Compound; Space group; Case; Theory; Result; experiment
orthorhombic LuSCl; Pmmn, no. 59; orbitals: Cl Lu S; r²SCAN+rVV10; calculated band gap Eg of an isolated single layer 3.34 eV; -
orthorhombic KNaMoO4; Cmcm, no. 63; -; r²SCAN; ΔEf -2.23 eV per atom; -
Rb2SnCl6; Fm-3m; -; HSE; calculated smallest direct band-gap energy Eg,dir 3.79 eV; optical gap 4.42 eV (powder, diffuse reflectance)
orthorhombic dicalcium plumbide; Pnma, no. 62; -; r²SCAN+rVV10; average volume per atom 32.0 Å³/atom; -